{"compound": "ordered Al0.5In0.5N", "space_group": "P-4m2", "system": "uniaxial strain ∥ [100]: +3%", "method": "r2SCAN+D3(BJ)", "theoretical E_g [eV]": 1.47, "experimental value": "Al0.5In0.5N (alloy, wurtzite, P63mc): optical gap 2.56 eV (film, sputtered on sapphire, degenerate n-type 10^20-10^21 cm-3, Burstein-Moss shifted)"}
{"compound": "Rh2CrSn", "space_group": "P4/mmm", "method": "HSE06", "theoretical E_g [eV]": 0.00}
{"compound": "Mg3Cu8Ga", "space_group": "R3m", "method": "r²SCAN", "theoretical E_g [eV]": 0.00}
{"compound": "Ti6Ga2C", "space_group": "P4/mmm", "method": "r²SCAN", "theoretical E_g [eV]": 0.00}
{"compound": "ordered InAs0.75P0.25", "space_group": "Pmm2", "method": "GW (G0W0@r2SCAN)", "theoretical E_g [eV]": 0.57}
{"compound": "AgPd(IO3)3", "space_group": "P-1", "system": "r2SCAN-optimized structure", "method": "G0W0@HSE06", "theoretical E_g [eV]": 4.22}
{"compound": "InGaS3", "space_group": "P61", "method": "GAM", "theoretical E_g [eV]": 2.49, "experimental value": "band gap 2.73 eV (imaging spectroscopic ellipsometry)"}
{"compound": "cubic K2TeCl6", "space_group": "Fm-3m", "method": "HSE06", "theoretical E_g [eV]": 3.11}